First-principles data

- rhombohedral MnBi2CeO6 (space group R3): r2SCAN+U convex hull distance ΔE_hull 119 meV atom⁻¹, crystal density 7.78 g/cc
- La5CuAg4 (space group P4/mmm): r²SCAN imaginary part of the interband dielectric function at 0.5 eV 38, imaginary part of the interband dielectric function at 0.75 eV 28, imaginary part of the interband dielectric function at 1 eV 21, imaginary part of the interband dielectric function at 1.25 eV 18, imaginary part of the interband dielectric function at 1.5 eV 15, imaginary part of the interband dielectric function at 2 eV 11
- Er3NiGaS7 (space group P63): r2SCAN and HSE06 (remark: signs depend on the cell's orientation) piezoelectric strain tensor component d14 0.8 pC/N, piezoelectric strain tensor component d15 3.5 pC/N, piezoelectric strain tensor component d31 2.2 pC/N, piezoelectric strain tensor component d33 -8.6 pC/N
- orthorhombic Ni6MoNb (space group Pmm2): r²SCAN E_form -0.2 eV/atom
- monoclinic Ga11LaSr2O20 (space group Cm): HSE calculated band-gap energy 4.6 eV
- tetragonal GeBi2Te4 (space group I-4m2): GGA-PBEsol (remark: without LO-TO splitting) ω_max(Γ) 106 cm-1; vs measured: GeBi2Te4 (R-3m): highest zone-centre phonon 152 cm⁻¹ (single crystal, 300 K, Raman scattering)
- langasite-type HfGa5La3O14: an estimate of Ce³⁺'s light (PBEsol ΔSCF and a learned potential's force constants) estimated ΔE_Stokes(Ce³⁺) 0.29 eV, estimated spectral width of each of the two luminescence bands of trivalent cerium at 300 K 215 meV
- rhombohedral ZnCuP (space group R3m): r²SCAN E_form -0.2 eV/atom
- trigonal Pd2MgLaGe2 (space group P-3m1): r²SCAN absorption cross section per particle volume (C_abs/V) for a small sphere immersed in water, 400 to 700 nm 24 μm²/μm³, absorption cross section per particle volume (C_abs/V) for a small sphere immersed in water, 700 to 1350 nm 7.9 μm²/μm³
- trigonal ZrHfO (space group P3m1): r²SCAN Hf-site Vzz 5.50 ×10²¹ V/m², Hf quadrupolar asymmetry parameter ηQ 0.00, magnitude of the Hf quadrupole coupling constant 448 MHz, highest ν_NQR(Hf) 96.0 MHz, Zr-site Vzz 1.14 ×10²¹ V/m², Zr quadrupolar asymmetry parameter ηQ 0.00
- tetragonal Cd2GeSiP4 (space group I-4), on the lattice of Cd2GeSiAs4: SOGGA calculated minimum direct band gap 0.666 eV
- KMoOsO6 (space group P-31m): r²SCAN crystal density 5.044 g/cc, nearest-neighbor distance averaged over all atoms 2.025 Å, unit cell dimension a 5.302 Å, cell parameter along the c axis 11.39 Å
- trigonal Bi4PbTe7 (space group P-3m1), electron carriers: r2SCAN+SOC (remark: The undoped crystal's own electrons and holes change the coefficient by 10 μV/K or more up to 10¹⁹ per cm³ at 300 K, up to 10¹⁹ at 600 K and up to 10²⁰ at 900 K, and the second set's often at heavier doping and lower temperature too. Those values, of which some even have their sign reversed, hang on the gap, and on giving electrons and holes the same relaxation time. r2SCAN usually makes a gap too narrow. HSE06 gives these bands a gap of 0.07 eV) peak relaxation-time-normalized power factor at 300 K with S at least 100 μV K⁻¹ in absolute value 3.7 ×10¹⁰ W/(m K² s), peak relaxation-time-normalized power factor at 600 K with S at least 100 μV K⁻¹ in absolute value 6.6 ×10¹⁰ W/(m K² s)
- tetragonal Au4V (space group I4/m): r²SCAN saturation magnetisation μ_0M_s 0.00 T, absolute value of the spin polarization at EF 0.00 %, ferromagnetic stabilization energy relative to the lowest competing magnetic order -83 meV per magnetic atom; vs measured: saturation moment per atom 0.2 μB (0 K, approximate value, ordered alloy)
- orthorhombic Ir3Sm2Ge5 (space group Ibam): r²SCAN number of electrons in occupied 4p states per Ge atom 2.7, band center ε_4p − EF of occupied Ge states -3.95 eV
- SrCaIrZn (space group R3m): r2SCAN+rVV10 intensity reflection coefficient at 450 nm 54 %, intensity reflection coefficient at 550 nm 46 %, intensity reflection coefficient at 633 nm 51 %, intensity reflection coefficient at 650 nm 52 %
- monoclinic TiCdGeO5 (space group C2/c): r²SCAN number of electrons in occupied 4p states per Ge atom 1.0, Ge 4p-band center vs. VBM (occupied states) -3.95 eV, number of electrons in occupied 2p states per O atom 5.0, O 2p-band center vs. VBM (occupied states) -2.23 eV
- triclinic BiHP4O12 (space group P-1): r²SCAN average Bader volume per Bi atom 17.1 Å³, average Bader volume per H atom 1.5 Å³, average Bader volume per P atom 2.8 Å³, average Bader volume per O atom 16.2 Å³
- monoclinic RuYF6 (space group C2/m): r2SCAN shifted to the HSE06 gap n∞ 1.50, high-frequency dielectric constant 2.26, RI at 589 nm 1.52, long-wavelength Δn 0.014, birefringence at a wavelength of 589 nm 0.017, threshold energy for direct absorption of 1 per micrometer 2.81 eV
- hexagonal BiCuCa (space group P63/mmc): r2SCAN+rVV10 plasma frequency ωp 0.71 eV, rms band velocity at the Fermi level 3.79 ×10⁵ m/s, electrical resistivity times electron MFP 440 ×10⁻¹⁶ Ω m², minimum plasma energy ħω_p 0.34 eV, Drude plasma energy (maximum over directions) 0.84 eV, resistivity scaling figure of merit ρλ for the best axis 332 ×10⁻¹⁶ Ω m²
- orthorhombic BiAg2SbSe4 (space group Imma): r²SCAN shortest Ag–Se distance 2.85 Å, shortest Sb–Se distance 2.91 Å, shortest Bi–Se distance 2.95 Å
- triclinic C20H20N6O8Zn (space group P-1): r2SCAN+rVV10 convex hull distance ΔE_hull 184 meV atom⁻¹, cohesive energy per atom 5.00 eV/atom, crystal density 1.86 g/cc
- La2Pd3Ga4Al (space group P-4m2): r²SCAN imaginary part of the interband dielectric function at 3 eV 8.3, imaginary part of the interband dielectric function at 5 eV 7.2
- monoclinic Sc6BiTe5 (space group C2/m): r2SCAN+rVV10 Bi-site Vzz 0.91 ×10²¹ V/m², Bi quadrupolar asymmetry parameter ηQ 0.07, magnitude of the Bi quadrupole coupling constant 9.24 MHz, highest ν_NQR(Bi) 1.54 MHz
- Ba3O (space group Cmme): DFT-LDA shear modulus G 5 GPa, Young's modulus 13 GPa
- CuIn3Se5 (space group P1): r2SCAN+rVV10 and r2SCAN (remark: signs depend on the cell's orientation) piezoelectric strain tensor component d11 -1.5 pC/N, piezoelectric strain tensor component d12 2.5 pC/N, piezoelectric strain tensor component d13 -1.6 pC/N, piezoelectric strain tensor component d14 5.2 pC/N, piezoelectric strain tensor component d15 2.6 pC/N, piezoelectric strain tensor component d16 1.6 pC/N
- Bi2Te3 (0001)/cubic LaAlO3 (110): r2SCAN+rVV10 interface separation energy 0.37 J m-2, shortest film–substrate distance 3.21 Å, dipole potential step across the interface 0.00 eV
- monoclinic BaSeO3 (space group P21/m): r²SCAN CBM effective mass 1.40 m₀
- Mo2WB6 (space group R-3m): r²SCAN density of electronic states g(E) within roughly 0.4 eV on either side of the Fermi level 0.375 states/eV per atom
- fluorite-type CoSi2 (space group Fm-3m), at 300 K: r²SCAN 3rd-order/2nd-order force ratio in percent for thermal displacements with classical statistics 17, percentage contribution of four-phonon processes to the scattering of heat-carrying phonons 5, coherence contribution to lattice thermal conductivity in percent 1
- triclinic V2Ca3Si3O12 (space group P-1): r2SCAN+U C44 80.4 GPa, C55 86.8 GPa, C66 81.1 GPa, C14 1.5 GPa, C15 1.3 GPa, C16 -2.9 GPa
- monoclinic Cr2GeTe3 (space group P21/m): r2SCAN+rVV10 crystal density 6.23 g/cc, decomposition energy (negative if stable) 22 meV atom⁻¹, cohesive energy per atom 3.53 eV/atom, total density of states (TDOS) at EF 0.23 per eV per atom